Calculated properties

Calculations on Cs3Bi (Fm-3m) with r²SCAN yield a volume of 51.5 Å³ per atom.
Calculations on orthorhombic TlF (Pbcm) with HSE06 yield a calculated band gap of 3.79 eV.
Calculations on GaP with r²SCAN yield a mean electron mass of 0.31 electron masses. Measurements on GaP (F-43m) find an electron mass of 0.35 m_e (zincblende, X minimum).
With r2SCAN+rVV10, we obtain for LiTlTe2 (I-42d) a volume of 33.6 Å³ per atom.
Calculations on B4P3N (P-43m) with GGA-PBE (remark: doubtful) yield a mean electronic relative permittivity of 9.137 and a long-wavelength refractive index (mean over directions) of 3.023.
With PBE+D3(BJ), we obtain for an ultrathin sheet of HfSeTe (double layer, interlayer rotation 180°, Te–Te eclipsed across the interface) a density of states within about 0.2 eV of the Fermi level of 0.224 states/eV per atom and a binding energy of the two layers of 0.417 J/m².
Calculations on NiGa (P213) with GGA-PBE yield an energy of formation of -0.40 eV per atom. Experimentally, NiGa (B2, Pm-3m) has a formation enthalpy of -91 kJ/mol.
With vdW-DF-cx, we obtain for an ultrathin sheet of ordered WS1.5Se0.5 (uniaxial strain εxx = +4%, x ∥ shortest lattice vector) (remark: doubtful) an electron affinity of 3.85 eV.
Calculations on Mn2Cu3ZnAl2 (P-4m2) with r²SCAN yield a density of 6.61 g/cm³, an energy above competing phases of 30 meV/atom, a cohesive energy of 3.55 eV/atom and a states at Fermi level of 0.25 per eV per atom.
With r2SCAN+D3, we obtain for Cs2ScSbTe4 (P2/m) a density of 5.25 g/cm³ and an energy above competing phases of 6 meV/atom.
With HSE06 with PBEsol spin-orbit and vibrational shifts, we obtain for Cu2O, doped with 10^16 cm⁻³ Na, grown at 1100 °C with anion share 1 an acceptor level of 0.145 eV.
Calculations on LuBiAl2O6 (R3) (-1.2% biaxial strain in the (0001) plane) with GGA-PBEsol yield a calculated band gap of 2.81 eV.
Calculations on TiSi2C3 (P3m1) (+0.75% equibiaxial strain in (0001)) with PET-OMat-S (machine-learned potential) yield an energy relative to the unstrained cell of 1.707 meV/atom and a mean in-plane stress, positive in tension of 3.141 GPa.
With HSE06, we obtain for orthorhombic ZnGeN2 (Pna21) a calculated smallest direct gap of 3.257 eV. Measurements on it find a band gap of 3.2 eV.
With GGA-PBE, we obtain for GdPdPb (P-62m) a net moment of 0.00 μB per atom.
With GGA-PBEsol, we obtain for ordered In0.5Al0.5P (P-4m2) a shear modulus (Hill average) of 37.95 GPa, a Young's modulus (Hill average) of 97.67 GPa, an elastic constant C11 of 136.1 GPa, an elastic constant C12 of 35.64 GPa and an elastic constant C13 of 59.37 GPa.
With MACE-MPA-0+D3(BJ) (machine-learned potential), we obtain for an ultrathin sheet of ordered Hf0.5Ti0.5S2 (P2/m) (2-layer-thick film) a cleavage energy of 0.42 J/m².
With r2SCAN+rVV10, we obtain for LiVRhGa (F-43m) a net moment of 0.00 μB per atom.
Calculations on InAl2P3 (Imm2) (gap: HSE06, wavelength: 589, thickness: 500) with r2SCAN+rVV10 with independent particles and HSE06's gap, at long wavelengths yield a long-wave refractive index by independent particles of 2.79 and a long-wave birefringence by independent particles of 0.026.
Calculations on Cd2In2S5 (R3m) (no spin) with r2SCAN+rVV10 yield a density of 4.73 g/cm³ and a cohesive energy of 3.31 eV/atom.
Calculations on MnRh2Si2 (Pnma) with r²SCAN yield a volume of 14.2 Å³ per atom.
Calculations on lonsdaleite Si (+1.5% equibiaxial strain in (10-10)) with B3LYP yield a calculated smallest direct gap of 2.254 eV. In experiments on unstrained Si (phase not stated), the smallest direct gap is 3.4 eV (4 K).
Calculations on Ca3PCl3 (Pm-3m) with GGA-PBEsol yield a lattice constant a of 5.626 Å, a density of 2.402 g/cm³, a mean distance to the nearest neighbour of 2.813 Å, a shortest distance from P to its first shell of neighbours of 2.813 Å and a longest distance from P to its first shell of neighbours of 2.813 Å. In experiments on it, a = 5.683 Å (diffraction).
Calculations on Tl2Pd3Se4 (Fmmm) with r2SCAN+rVV10 yield a net moment of 0.00 μB per atom.